Computed values

Q: What does DFT-PBEsol give for Fe5 Ge2 [C2/m, monoclinic] (FM ordering)?
A: The atomic volume is 11.8 Å^3/atom.

Q: What does DFT-r2SCAN give for Ca2 Pd1 Sn1 [Amm2, orthorhombic]?
A: The atomic volume is 27.7 Å^3/atom.

As measured, In2O3 (Ia-3) has a volume of 12.94 Å³/atom (diffraction).
Task: estimate the DFT-r2SCAN result for bixbyite indium oxide.
Answer: atomic volume 13.2 Å^3/atom

Task: estimate the DFT-PBEsol result for Ba4Ti3O10 [I4/mmm].
Answer: atomic volume 13.5 Å^3/atom